Simulation summary

α-Si3N4 (space group P31c) / r2SCAN meta-GGA / bulk-to-shear modulus ratio 1.65 / longitudinal wave velocity 11.7 km s⁻¹ / transverse sound velocity 6.75 km s⁻¹ / Debye-averaged speed of sound 7.49 km s⁻¹ / Debye characteristic temperature 1020 K / minimum lattice thermal conductivity κ$_{min}$ 2.9 W/m·K [experiment: Si3N4 (cubic spinel (gamma), Fd-3m): transverse speed of sound 7.84 km/s (ceramic, Brillouin scattering); Si3N4 (phase not stated): longitudinal speed of sound 10800 m/s (ceramic), Debye temperature 1248 K]
FeGeSbO6 (space group P-31c) / r2SCAN+U / bulk-to-shear modulus ratio 1.90 / longitudinal wave velocity 7.42 km s⁻¹ / transverse sound velocity 4.13 km s⁻¹ / Debye-averaged speed of sound 4.60 km s⁻¹ / Debye characteristic temperature 625 K / minimum lattice thermal conductivity κ$_{min}$ 1.8 W/m·K
Ba4 Ca4 Sr1 (space group I4/mmm, no. 139) / r2SCAN meta-GGA (remark: metallic, and in good metals electrons carry most of the heat) / bulk-to-shear modulus ratio 2.04 / longitudinal wave velocity 2.61 km s⁻¹ / transverse sound velocity 1.42 km s⁻¹ / Debye-averaged speed of sound 1.59 km s⁻¹ / Debye characteristic temperature 124 K / minimum lattice thermal conductivity κ$_{min}$ 0.21 W/m·K
Ga1 N1 O1 Sn1 (space group Pca2$_{1}$, no. 29) / r2SCAN+rVV10 / bulk-to-shear modulus ratio 1.57 / longitudinal wave velocity 3.79 km s⁻¹ / transverse sound velocity 2.23 km s⁻¹ / Debye-averaged speed of sound 2.47 km s⁻¹ / Debye characteristic temperature 294 K / minimum lattice thermal conductivity κ$_{min}$ 0.73 W/m·K
O9 V4 (space group C2/m, no. 12) / r2SCAN+U / bulk-to-shear modulus ratio 1.52 / longitudinal wave velocity 5.62 km s⁻¹ / transverse sound velocity 3.33 km s⁻¹ / Debye-averaged speed of sound 3.69 km s⁻¹ / Debye characteristic temperature 461 K / minimum lattice thermal conductivity κ$_{min}$ 1.2 W/m·K
AuPb3 (space group I-42m) / r2SCAN meta-GGA (remark: metallic, and in good metals electrons carry most of the heat) / bulk-to-shear modulus ratio 4.51 / longitudinal wave velocity 2.37 km s⁻¹ / transverse sound velocity 0.98 km s⁻¹ / Debye-averaged speed of sound 1.11 km s⁻¹ / Debye characteristic temperature 110 K / minimum lattice thermal conductivity κ$_{min}$ 0.26 W/m·K
As2 P1 Sc4 Se1 (space group P2/m, no. 10) / r2SCAN meta-GGA (remark: metallic, and in good metals electrons carry most of the heat) / bulk-to-shear modulus ratio 1.44 / longitudinal wave velocity 6.31 km s⁻¹ / transverse sound velocity 3.79 km s⁻¹ / Debye-averaged speed of sound 4.19 km s⁻¹ / Debye characteristic temperature 459 K / minimum lattice thermal conductivity κ$_{min}$ 1.0 W/m·K
Be1 N4 Si2 Zn1 (space group I$\bar{4}$, no. 82) / r2SCAN meta-GGA / bulk-to-shear modulus ratio 1.49 / longitudinal wave velocity 10.1 km s⁻¹ / transverse sound velocity 6.01 km s⁻¹ / Debye-averaged speed of sound 6.66 km s⁻¹ / Debye characteristic temperature 943 K / minimum lattice thermal conductivity κ$_{min}$ 2.8 W/m·K
Bi1 Br1 Se1 (space group Pnma, no. 62) / r2SCAN+rVV10 / bulk-to-shear modulus ratio 2.53 / longitudinal wave velocity 2.23 km s⁻¹ / transverse sound velocity 1.13 km s⁻¹ / Debye-averaged speed of sound 1.27 km s⁻¹ / Debye characteristic temperature 122 K / minimum lattice thermal conductivity κ$_{min}$ 0.26 W/m·K
Co6 Fe2 Ni1 Y3 (space group R$\bar{3}$m, no. 166) / r2SCAN meta-GGA (remark: metallic, and in good metals electrons carry most of the heat) / bulk-to-shear modulus ratio 2.86 / longitudinal wave velocity 4.93 km s⁻¹ / transverse sound velocity 2.41 km s⁻¹ / Debye-averaged speed of sound 2.70 km s⁻¹ / Debye characteristic temperature 327 K / minimum lattice thermal conductivity κ$_{min}$ 0.90 W/m·K
Cr1 Fe2 Pt1 (space group P4/mmm, no. 123) / r2SCAN meta-GGA (remark: metallic, and in good metals electrons carry most of the heat) / bulk-to-shear modulus ratio 1.63 / longitudinal wave velocity 5.32 km s⁻¹ / transverse sound velocity 3.09 km s⁻¹ / Debye-averaged speed of sound 3.43 km s⁻¹ / Debye characteristic temperature 433 K / minimum lattice thermal conductivity κ$_{min}$ 1.1 W/m·K
C$_{14}$H$_{12}$Cl$_{2}$N$_{2}$O (space group P$\bar{1}$, no. 2) / r2SCAN+rVV10 / bulk-to-shear modulus ratio 2.82 / longitudinal wave velocity 3.55 km s⁻¹ / transverse sound velocity 1.74 km s⁻¹ / Debye-averaged speed of sound 1.96 km s⁻¹ / Debye characteristic temperature 267 K / minimum lattice thermal conductivity κ$_{min}$ 0.82 W/m·K
Pt1 S1 Se1 (space group R$\bar{3}$m, no. 166) / r2SCAN+rVV10 / bulk-to-shear modulus ratio 1.71 / longitudinal wave velocity 3.18 km s⁻¹ / transverse sound velocity 1.82 km s⁻¹ / Debye-averaged speed of sound 2.02 km s⁻¹ / Debye characteristic temperature 221 K / minimum lattice thermal conductivity κ$_{min}$ 0.51 W/m·K
C$_{20}$H$_{24}$Cd$_{2}$Cl$_{4}$N$_{2}$O$_{4}$ (space group P$\bar{1}$, no. 2) / r2SCAN+rVV10 / bulk-to-shear modulus ratio 2.12 / longitudinal wave velocity 3.11 km s⁻¹ / transverse sound velocity 1.68 km s⁻¹ / Debye-averaged speed of sound 1.87 km s⁻¹ / Debye characteristic temperature 252 K / minimum lattice thermal conductivity κ$_{min}$ 0.74 W/m·K
YMnInSe3 (space group Cmcm) / r2SCAN+rVV10 / bulk-to-shear modulus ratio 2.59 / longitudinal wave velocity 3.00 km s⁻¹ / transverse sound velocity 1.52 km s⁻¹ / Debye-averaged speed of sound 1.70 km s⁻¹ / Debye characteristic temperature 170 K / minimum lattice thermal conductivity κ$_{min}$ 0.38 W/m·K
Ag2 S2 Sr1 (space group I4$_{1}$/amd, no. 141) / r2SCAN meta-GGA / bulk-to-shear modulus ratio 2.47 / longitudinal wave velocity 3.62 km s⁻¹ / transverse sound velocity 1.85 km s⁻¹ / Debye-averaged speed of sound 2.08 km s⁻¹ / Debye characteristic temperature 215 K / minimum lattice thermal conductivity κ$_{min}$ 0.49 W/m·K
ZnSc$_{2}$O$_{4}$ spinel / r2SCAN meta-GGA / bulk-to-shear modulus ratio 2.05 / longitudinal wave velocity 7.87 km s⁻¹ / transverse sound velocity 4.28 km s⁻¹ / Debye-averaged speed of sound 4.77 km s⁻¹ / Debye characteristic temperature 623 K / minimum lattice thermal conductivity κ$_{min}$ 1.8 W/m·K
clinopyroxene CaFeGe$_{2}$O$_{6}$ / r2SCAN+U / bulk-to-shear modulus ratio 2.59 / longitudinal wave velocity 5.98 km s⁻¹ / transverse sound velocity 3.02 km s⁻¹ / Debye-averaged speed of sound 3.38 km s⁻¹ / Debye characteristic temperature 438 K / minimum lattice thermal conductivity κ$_{min}$ 1.3 W/m·K
La4Pd3Zn (space group Pmm2) / r2SCAN meta-GGA (remark: metallic, and in good metals electrons carry most of the heat) / bulk-to-shear modulus ratio 4.97 / longitudinal wave velocity 3.21 km s⁻¹ / transverse sound velocity 1.28 km s⁻¹ / Debye-averaged speed of sound 1.45 km s⁻¹ / Debye characteristic temperature 146 K / minimum lattice thermal conductivity κ$_{min}$ 0.36 W/m·K
La3 Ru3 Zn8 (space group Immm, no. 71) / r2SCAN meta-GGA (remark: metallic, and in good metals electrons carry most of the heat) / bulk-to-shear modulus ratio 2.72 / longitudinal wave velocity 3.74 km s⁻¹ / transverse sound velocity 1.86 km s⁻¹ / Debye-averaged speed of sound 2.08 km s⁻¹ / Debye characteristic temperature 233 K / minimum lattice thermal conductivity κ$_{min}$ 0.58 W/m·K
Br6 Ca3 Cl2 Na2 (space group R$\bar{3}$m, no. 166) / r2SCAN+rVV10 / bulk-to-shear modulus ratio 2.61 / longitudinal wave velocity 3.12 km s⁻¹ / transverse sound velocity 1.57 km s⁻¹ / Debye-averaged speed of sound 1.76 km s⁻¹ / Debye characteristic temperature 166 K / minimum lattice thermal conductivity κ$_{min}$ 0.35 W/m·K
C1 O1 Zr6 (space group R32, no. 155) / r2SCAN meta-GGA (remark: metallic, and in good metals electrons carry most of the heat) / bulk-to-shear modulus ratio 2.17 / longitudinal wave velocity 5.71 km s⁻¹ / transverse sound velocity 3.05 km s⁻¹ / Debye-averaged speed of sound 3.41 km s⁻¹ / Debye characteristic temperature 383 K / minimum lattice thermal conductivity κ$_{min}$ 0.94 W/m·K
As3 P1 Se2 Y6 (space group C2/m, no. 12) / r2SCAN meta-GGA (remark: metallic, and in good metals electrons carry most of the heat) / bulk-to-shear modulus ratio 1.47 / longitudinal wave velocity 5.42 km s⁻¹ / transverse sound velocity 3.24 km s⁻¹ / Debye-averaged speed of sound 3.58 km s⁻¹ / Debye characteristic temperature 369 K / minimum lattice thermal conductivity κ$_{min}$ 0.79 W/m·K
Pt2 Si3 Y2 (space group Cmcm, no. 63) / r2SCAN meta-GGA (remark: metallic, and in good metals electrons carry most of the heat) / bulk-to-shear modulus ratio 1.71 / longitudinal wave velocity 5.40 km s⁻¹ / transverse sound velocity 3.09 km s⁻¹ / Debye-averaged speed of sound 3.44 km s⁻¹ / Debye characteristic temperature 391 K / minimum lattice thermal conductivity κ$_{min}$ 0.94 W/m·K
Bi2 Pt3 S2 (space group I2$_{1}$3, no. 199) / r2SCAN meta-GGA (remark: metallic, and in good metals electrons carry most of the heat) / bulk-to-shear modulus ratio 6.74 / longitudinal wave velocity 2.91 km s⁻¹ / transverse sound velocity 1.02 km s⁻¹ / Debye-averaged speed of sound 1.16 km s⁻¹ / Debye characteristic temperature 124 K / minimum lattice thermal conductivity κ$_{min}$ 0.35 W/m·K
Sr2RuInN (space group P4/mmm) / r2SCAN meta-GGA (remark: metallic, and in good metals electrons carry most of the heat) / bulk-to-shear modulus ratio 1.89 / longitudinal wave velocity 4.47 km s⁻¹ / transverse sound velocity 2.49 km s⁻¹ / Debye-averaged speed of sound 2.77 km s⁻¹ / Debye characteristic temperature 290 K / minimum lattice thermal conductivity κ$_{min}$ 0.65 W/m·K
BaRh2Al3 (space group Cmcm) / r2SCAN meta-GGA (remark: metallic, and in good metals electrons carry most of the heat) / bulk-to-shear modulus ratio 2.13 / longitudinal wave velocity 5.20 km s⁻¹ / transverse sound velocity 2.79 km s⁻¹ / Debye-averaged speed of sound 3.12 km s⁻¹ / Debye characteristic temperature 344 K / minimum lattice thermal conductivity κ$_{min}$ 0.82 W/m·K
C$_{10}$H$_{12}$N$_{2}$NiO$_{6}$S$_{2}$ (space group P$\bar{1}$, no. 2) / r2SCAN+rVV10 / bulk-to-shear modulus ratio 2.11 / longitudinal wave velocity 4.84 km s⁻¹ / transverse sound velocity 2.60 km s⁻¹ / Debye-averaged speed of sound 2.91 km s⁻¹ / Debye characteristic temperature 411 K / minimum lattice thermal conductivity κ$_{min}$ 1.3 W/m·K
Cu1 H2 O6 Se2 (space group P2$_{1}$/c, no. 14) / r2SCAN meta-GGA / bulk-to-shear modulus ratio 1.91 / longitudinal wave velocity 3.87 km s⁻¹ / transverse sound velocity 2.15 km s⁻¹ / Debye-averaged speed of sound 2.39 km s⁻¹ / Debye characteristic temperature 306 K / minimum lattice thermal conductivity κ$_{min}$ 0.84 W/m·K
hexagonal CoNiP / r2SCAN meta-GGA (remark: metallic, and in good metals electrons carry most of the heat) / bulk-to-shear modulus ratio 2.42 / longitudinal wave velocity 6.86 km s⁻¹ / transverse sound velocity 3.54 km s⁻¹ / Debye-averaged speed of sound 3.96 km s⁻¹ / Debye characteristic temperature 538 K / minimum lattice thermal conductivity κ$_{min}$ 1.6 W/m·K
ScSe2 (space group C2/m) / r2SCAN meta-GGA / bulk-to-shear modulus ratio 2.25 / longitudinal wave velocity 4.73 km s⁻¹ / transverse sound velocity 2.50 km s⁻¹ / Debye-averaged speed of sound 2.79 km s⁻¹ / Debye characteristic temperature 292 K / minimum lattice thermal conductivity κ$_{min}$ 0.67 W/m·K
NaBa3TaO6 (space group R-3c) / r2SCAN meta-GGA / bulk-to-shear modulus ratio 2.14 / longitudinal wave velocity 4.83 km s⁻¹ / transverse sound velocity 2.59 km s⁻¹ / Debye-averaged speed of sound 2.90 km s⁻¹ / Debye characteristic temperature 338 K / minimum lattice thermal conductivity κ$_{min}$ 0.86 W/m·K